First-principles data

[HSE06] Ni2CuGa (P4/mmm): volume = 11.5 Å³ per atom
[r2SCAN] GeSb4As3 (R3m): volume = 26.7 Å³ per atom
[HSE06] MnFe2Pd3 (P4/mmm) (remark: not the ground state; doubtful: it relaxed to a cell whose proportions differ from the given one's by over 8%): volume = 14.9 Å³ per atom
[HSE06] tetragonal LuMnRuSi2 (#119): volume = 16.0 Å³ per atom
[WC] wurtzite ZnS (#186): volume = 19.7 Å³ per atom [experiment: volume 19.81 Å³/atom (diffraction)]
[r2SCAN] hexagonal Hf3B (#187): volume = 17.6 Å³ per atom
[r2SCAN] orthorhombic Fe4BiAs (#74): volume = 16.1 Å³ per atom
[r2SCAN+SOC] monoclinic Ca2Pt2Ga (#12): volume = 21.1 Å³ per atom
[PBEsol] trigonal ordered NaSe0.75S0.25 (#156): volume = 24.0 Å³ per atom
[r2SCAN] tetragonal TiPtGe (#131): volume = 18.0 Å³ per atom
[r2SCAN] triclinic ordered In0.5Ga0.5AlBSb3 (#1): volume = 26.1 Å³ per atom
[r2SCAN+D4] orthorhombic KAgO2 (#63): volume = 18.2 Å³ per atom
[SG4] tetragonal NiW8 (#139): volume = 15.3 Å³ per atom
[PBEsol] orthorhombic Ag2Te3 (#71): volume = 27.6 Å³ per atom
[r2SCAN] Sr9Cd4Bi9 (Pbam): volume = 35.2 Å³ per atom
[PBEsol] tetragonal Nb4N5 (#87), -0.75% uniaxial deformation along [100]: volume = 11.0 Å³ per atom [experiment: unstrained Nb4N5 (I4/m): volume 11.28 Å³/atom (diffraction)]